Q: What does r2SCAN+rVV10 give for the (1 2 2) facet of CdInSbTe (#31)?
A: The surface energy σ is 0.46 J m⁻².

Task: estimate the HSE06+BSE result for TaNO (C2/m).
Answer: binding energy of the lowest zero-momentum exciton 0.304 eV, excitation energy of the lowest-lying bright excitonic state 3.339 eV and BSE refractive index at 589 nm 2.761

Task: estimate the DFT-HSE06 result for tetragonal europium titanate.
Answer: calculated minimum direct energy gap 0.52 eV

Task: estimate the r2SCAN+rVV10 result for C34H35N3O2 (#1).
Answer: closest H–N contact distance 1.01 Å, closest C–H contact distance 1.08 Å, closest C–O contact distance 1.22 Å, closest C–N contact distance 1.34 Å and d_NN(C–C) 1.37 Å

Task: estimate the r2SCAN+rVV10 result for 1T-zirconium ditelluride (#164) (at 600 kelvin).
Answer: cubic anharmonic force as a percentage of the harmonic force at classical thermal displacements 27, percentage contribution of four-phonon processes to the scattering of heat-carrying phonons 10 and percentage of κ_lat carried by phonon coherences 2

Task: estimate the DFT-HSE06 result for Si3C2Sn (#156) (8 GPa).
Answer: calculated VBM–CBM gap 0.00 eV

Task: estimate the HISS result for TlPbI3 (R-3).
Answer: calculated direct gap E_g,dir 3.318 eV, hole effective mass (harmonic mean over directions) 0.500 m_e, G_Hill 3.03 GPa, aggregate Young's modulus Y (VRH) 8.48 GPa, elastic stiffness constant C11 17.19 GPa and elastic stiffness constant C12 12.66 GPa
When TlPbI3 (Cmcm) is measured, the band gap is 2.25 eV (single crystal).

Task: estimate the DFT-r2SCAN result for RhPt5 (#123).
Answer: mean net atomic charge of Rh from Bader analysis 0.25 e and mean net atomic charge of Pt from Bader analysis -0.05 e

Task: estimate the DFT-r2SCAN result for BaY2GeN4 (#63).
Answer: C44 65.4 GPa, C55 88.7 GPa and C66 75.8 GPa

Q: What does DFT-r2SCAN give for Sr2Ag2In (#127)?
A: The mean atomic volume is 28.8 Å³/atom.

Q: What does r2SCAN+rVV10 give for C2/c NdNbO4(110) on Fm-3m BaTe(100)?
A: The separation work is 0.907 J m⁻², the smallest cross-interface atomic separation is 2.64 Å and the dipole-induced potential shift at the interface is -0.888 eV.

Q: What does DFT-r2SCAN give for YIn3S6 (P21/m)?
A: The electron effective mass along a direction 10° from [10−1] is 0.21 m_e, the effective mass of electrons along the crystallographic b axis is 0.22 m_e and the electron effective mass along a direction 8° from [101] is 0.31 m_e.

Task: estimate the r2SCAN+U result for CuNi2GeO6 (R3).
Answer: Cu magnetic moment -0.94 μB

Q: What does r2SCAN+rVV10 shifted to the HSE06 gap give for CsPbI2Cl (#123)?
A: The calculated absorption onset energy minus bandgap is 0.04 eV, the threshold energy for direct absorption of 10 per micrometer is 2.68 eV, the direct-transition absorption coefficient α(589 nm) is 2.8 per μm and the photovoltaic efficiency limit of a 0.5 μm film from direct optical transitions is 23.7 %.

Task: estimate the DFT-r2SCAN result for Ca3LaAl8 (R3m).
Answer: real part of the dielectric function at 633 nm -5.2 and imaginary dielectric function ε_2(633 nm) 22

Q: What does HSE12 give for tungsten triselenide (#57)?
A: The effective mass of electrons is 0.32 m_e.

Task: estimate the r2SCAN+rVV10 result for P-31m CaSb2O6(10-11) on I41/a SrMoO4(101).
Answer: separation work 1.21 J m⁻², smallest cross-interface atomic separation 2.05 Å and dipole-induced potential shift at the interface 1.57 eV

Task: estimate the DFT-r2SCAN result for Ba3ZnIn (#63).
Answer: ΔE_f -0.32 eV per atom

Q: What does r2SCAN with spin–orbit coupling give for conduction-band electrons in HoBi2O4Cl (#123)?
A: The 600 K Seebeck coefficient when doped to 1e+18 carriers per cubic centimeter is -438 μV/K, the 600 K Seebeck coefficient when doped to 1e+19 carriers per cubic centimeter is -245 μV/K and the 600 K Seebeck coefficient when doped to 1e+20 carriers per cubic centimeter is -90 μV/K.

Task: estimate the DFT-r2SCAN result for the (10-11) surface of ZrMn6GaSn5 (P-6m2) (ending in GaSn over 3 Mn).
Answer: workfunction 4.30 eV

Q: What does r2SCAN+rVV10 give for GaSiAsS (P3m1) (at 300 K)?
A: The cubic anharmonic force as a percentage of the harmonic force at classical thermal displacements is 16, the percentage contribution of four-phonon processes to the scattering of heat-carrying phonons is 10 and the percentage of κ_lat carried by phonon coherences is 0.00.

Task: estimate the DFT-HSE06 result for Hg substituting for Zn in CaScZn4 (F-43m) (1 in 16).
Answer: substitution energy E_sub -0.10 eV

Q: What does r2SCAN+rVV10 give for C10H18N2O2 (P-1)?
A: The C11 is 17.2 GPa, the C12 is 6.1 GPa, the C13 is 9.1 GPa, the C22 is 21.0 GPa, the C23 is 9.3 GPa and the C33 is 24.3 GPa.

Task: estimate the r2SCAN+rVV10 result for RbKAuSb (#40).
Answer: zz component of the Rb electric-field-gradient tensor in its principal axis system -1.76 ×10²¹ V/m², (V_xx − V_yy)/V_zz at the Rb site 0.31, magnitude of C_Q(Rb) 5.68 MHz, highest NQR transition frequency for Rb 2.88 MHz, zz component of the K electric-field-gradient tensor in its principal axis system -0.59 ×10²¹ V/m² and (V_xx − V_yy)/V_zz at the K site 0.51